{"compound": "trigonal TlYSe₂O₈", "space_group": "No. 164", "method": "HSE06 hybrid DFT", "calculated direct gap E_g^dir [eV]": 5.99, "calculated band gap with SOC [eV]": 5.58, "calculated lowest direct energy gap with spin–orbit effects [eV]": 5.91}
{"compound": "RbInIBr", "space_group": "P4/mmm", "method": "HSE06 hybrid DFT", "calculated direct gap E_g^dir [eV]": 2.27, "calculated band gap with SOC [eV]": 2.22, "calculated lowest direct energy gap with spin–orbit effects [eV]": 2.22}
{"compound": "rhombohedral AgAsO₃", "space_group": "No. 148", "method": "HSE06 hybrid DFT", "calculated direct gap E_g^dir [eV]": 2.21, "calculated band gap with SOC [eV]": 2.18}
{"compound": "monoclinic CuBa₂Si₂O₇", "method": "HSE06 hybrid DFT", "calculated direct gap E_g^dir [eV]": 3.97}
{"compound": "Ca2NpN3", "space_group": "C2/m", "method": "HSE06 hybrid DFT", "calculated direct gap E_g^dir [eV]": 1.90}
{"compound": "triclinic InIBr₂", "space_group": "No. 2", "method": "HSE06 hybrid DFT", "calculated direct gap E_g^dir [eV]": 3.03, "calculated band gap with SOC [eV]": 2.77, "calculated lowest direct energy gap with spin–orbit effects [eV]": 2.92}
{"compound": "tetragonal In₂BaTe₄", "space_group": "No. 97", "method": "HSE06 hybrid DFT", "calculated direct gap E_g^dir [eV]": 1.92, "calculated band gap with SOC [eV]": 1.29, "calculated lowest direct energy gap with spin–orbit effects [eV]": 1.87}
{"compound": "tetragonal iron trigallide", "space_group": "No. 136", "method": "HSE06 hybrid DFT", "calculated direct gap E_g^dir [eV]": 1.53}
{"compound": "TbErO2(O2)", "space_group": "Cm", "method": "HSE06 hybrid DFT", "remark": "4f levels left out", "calculated direct gap E_g^dir [eV]": 5.97}
{"compound": "cubic AgMgP", "space_group": "No. 216", "method": "HSE06 hybrid DFT", "calculated direct gap E_g^dir [eV]": 0.74, "calculated band gap with SOC [eV]": 0.70}
{"compound": "monoclinic U₃Fr₂S₆", "space_group": "No. 12", "method": "HSE06 hybrid DFT", "calculated direct gap E_g^dir [eV]": 0.47}
{"compound": "monoclinic UK₂O₂F₄", "space_group": "No. 12", "method": "HSE06 hybrid DFT", "calculated direct gap E_g^dir [eV]": 5.08, "calculated band gap with SOC [eV]": 4.72, "calculated lowest direct energy gap with spin–orbit effects [eV]": 4.76}
{"compound": "YAgSnS3", "space_group": "Pnma", "method": "r2SCAN meta-GGA", "calculated direct gap E_g^dir [eV]": 1.41, "calculated band gap with SOC [eV]": 1.38}
{"compound": "cubic YSr₂SbO₆", "space_group": "No. 225", "method": "HSE06 hybrid DFT", "calculated direct gap E_g^dir [eV]": 5.50, "calculated band gap with SOC [eV]": 5.49, "calculated lowest direct energy gap with spin–orbit effects [eV]": 5.49}
{"compound": "triclinic Al₁₆Zn₈Li₁₆Se₃₇S₂", "space_group": "No. 1", "method": "HSE06 hybrid DFT", "calculated direct gap E_g^dir [eV]": 3.21, "calculated band gap with SOC [eV]": 3.16}
{"compound": "monoclinic Al₅Ag₃Se₉", "space_group": "No. 14", "method": "HSE06 hybrid DFT", "calculated direct gap E_g^dir [eV]": 2.60}
{"compound": "orthorhombic Ga₂YLaO₆", "space_group": "No. 73", "method": "r2SCAN meta-GGA", "calculated direct gap E_g^dir [eV]": 3.87}
{"compound": "TlMnF6", "space_group": "P-1", "method": "HSE06 hybrid DFT", "calculated direct gap E_g^dir [eV]": 3.25, "calculated band gap with SOC [eV]": 3.26}
{"compound": "tetragonal MnCsBr₂Cl", "space_group": "No. 123", "method": "HSE06 hybrid DFT", "calculated direct gap E_g^dir [eV]": 4.50}
{"compound": "monoclinic Sc₃Cu₂RbTe₆", "space_group": "No. 12", "method": "HSE06 hybrid DFT", "calculated direct gap E_g^dir [eV]": 1.03, "calculated band gap with SOC [eV]": 0.48, "calculated lowest direct energy gap with spin–orbit effects [eV]": 0.92}
{"compound": "rhombohedral In₂YCsI₆", "space_group": "No. 146", "method": "r²SCAN+rVV10", "calculated direct gap E_g^dir [eV]": 2.39, "calculated band gap with SOC [eV]": 2.28}
{"compound": "α-LiFeO2-type lithium indium oxide", "experimental value": "band gap = 4.0 eV (tetragonal, powder, UV-vis diffuse reflectance)", "method": "HSE06+D3", "calculated direct gap E_g^dir [eV]": 4.41, "calculated band gap with SOC [eV]": 3.62, "crystallographic density D_x [g cm⁻³]": 6.12, "energy above the lowest-energy combination of other phases [meV atom⁻¹]": -34}
{"compound": "hexagonal CuLa₃GeSe₇", "space_group": "No. 173", "experimental value": "band gap = 2.0 eV (hexagonal, approximate value)", "method": "r²SCAN0", "calculated direct gap E_g^dir [eV]": 3.23}
{"compound": "monoclinic Gd₂SrF₈", "space_group": "No. 12", "method": "HSE06 hybrid DFT", "calculated direct gap E_g^dir [eV]": 9.25}